First-principles data

Ba1 Cu1 Gd1 Se3 in Cmcm, #63 by r2SCAN+rVV10 => vibrational free energy (50 K) 21 meV/atom, vibrational free energy (100 K) 16 meV/atom, vibrational free energy (200 K) -10 meV/atom, vibrational free energy (298 K) -47 meV/atom, vibrational free energy (600 K) -205 meV/atom, vibrational free energy (1000 K) -475 meV/atom
BaPbBr in R-3m by vdW-DF3-opt1 => volume 36.7 Å³ per atom
La2Pd3Al4Ge in P-4m2 by r2SCAN => density 6.50 g/cm³
Cr1 Mg1 O6 Si2 in Pbca, #61 by r2SCAN+U => electrons per atom (filled shells, Cr 3d) 4.4, band centre from the valence band top (filled shells, Cr 3d) -1.57 eV, electrons per atom (filled shells, Si 3p) 0.9, band centre from the valence band top (filled shells, Si 3p) -7.17 eV, electrons per atom (filled shells, O 2p) 5.2, band centre from the valence band top (filled shells, O 2p) -5.41 eV
Bi3 La1 Mn4 O12 (1 0 0) surface in Pm, #6, terminated by 2 O, with O, LaBiMn2, O, 2 O, 2 O and O beneath by r2SCAN => work function 4.33 eV
Ca5Au3 in P63/mcm by r2SCAN => formation energy -0.68 eV per atom
BaMg2Pd2Ga2 in R-3m by r2SCAN => states at the Fermi level 0.55 per eV per atom
Pb/Si(111) stack by r2SCAN => interface energy 0.622 J/m²
Nb on H-terminated diamond(110) by r2SCAN => interface energy 1.38 J/m²
Cu5 La1 Sn1 (10-12) surface in P63/mmc, #194 by r2SCAN => surface energy 1.30 J/m²
Ir11 Ru1 in Cmmm, #65 by r2SCAN => shear modulus 240 GPa, Young's modulus 594 GPa
Ba2 Cu1 O6 Re1 in R-3m, #166 by r2SCAN shifted to the HSE06 gap => refractive index at long wavelengths 2.73, electronic permittivity 7.48, refractive index at 589 nm 2.91, birefringence at long wavelengths 0.100, birefringence at 589 nm 0.877, onset of direct absorption at 1 per μm 1.67 eV
Cd2 Hg1 Mg1 S4 in I-42m, #121 by r2SCAN+rVV10 => electron mass (in the ab plane) 0.19 m_e, electron mass (along c) 0.20 m_e
F2 H1 Na3 in Immm, #71 by r2SCAN => lowest optical phonon at the zone centre (negative if imaginary) 158.9 cm⁻¹, mean electronic relative permittivity 2.090, long-wavelength refractive index (mean over directions) 1.446
Nb2Se in C2/m by r2SCAN => mean phonon frequency (Nb) 172 cm-1, mean phonon frequency (Se) 172 cm-1
As1 K1 Sr1 in Pnma, #62 by r2SCAN+rVV10 => elastic constant (C11) 29.8 GPa, elastic constant (C12) 15.2 GPa, elastic constant (C13) 19.4 GPa, elastic constant (C22) 48.8 GPa, elastic constant (C23) 26.4 GPa, elastic constant (C33) 48.0 GPa
ordered CdSe0.5Te0.5 in I-42d, #122 by r2SCAN => shear modulus (Hill average) 14.74 GPa, Young's modulus (Hill average) 39.96 GPa, elastic constant C11 57.27 GPa, elastic constant C12 40.19 GPa, elastic constant C13 40.36 GPa
Gd2S3 (gadolinium sesquisulfide) in Pnma, #62 by r2SCAN => rms displacement along one axis at 298 K (Gd) 0.083 Å, rms displacement along one axis at 298 K (S) 0.086 Å
Ag1 Pt1 Sn6 in R-3, #148 by vdW-DF3-opt2 => formation energy -0.10 eV per atom
La5Ag4In in P4/mmm by r2SCAN => reflectance (450 nm) 49 %, reflectance (550 nm) 54 %, reflectance (633 nm) 55 %, reflectance (650 nm) 55 %
orthorhombic dysprosium orthoferrite by PBE+U => formation energy -2.79 eV per atom [measured: formation enthalpy = -1379 kJ/mol (compiled experimental thermochemistry)]
Li2 Mn1 S4 Si1 in I-4, #82 by HSE06 => calculated least direct gap 4.05 eV
O9 Os3 Y1 in P21/m, #11 by HSE06 => calculated least direct gap 1.43 eV
rhombohedral RbErO2(10-11) covered by anti-PbCl2-type Cs2S(001) by r2SCAN+rVV10 with HSE06 band edges (remark: 4f levels left out) => valence offset (film less substrate) 1.38 eV, conduction offset (film less substrate) -0.49 eV